First-principles data

body-centered cubic vanadium, -0.75% axial strain in the [111] direction by r²SCAN+rVV10 => mean Fermi speed 4.151 10⁵ m/s, isotropically averaged Drude plasma energy 8.253 eV, Drude plasma frequency for light polarized in the basal plane 8.252 eV, c-axis Drude plasma frequency 8.255 eV, ⟨ρλ⟩ (orientational average) 3.514 10⁻¹⁶ Ω m², in-plane ρ0 × λ (⊥ c) 3.505 10⁻¹⁶ Ω m² [measured: unstrained V (Im-3m): plasma energy 4.9 eV (295 K, Drude fit), plasma energy 4.92 eV (from infrared Drude fit, optical)]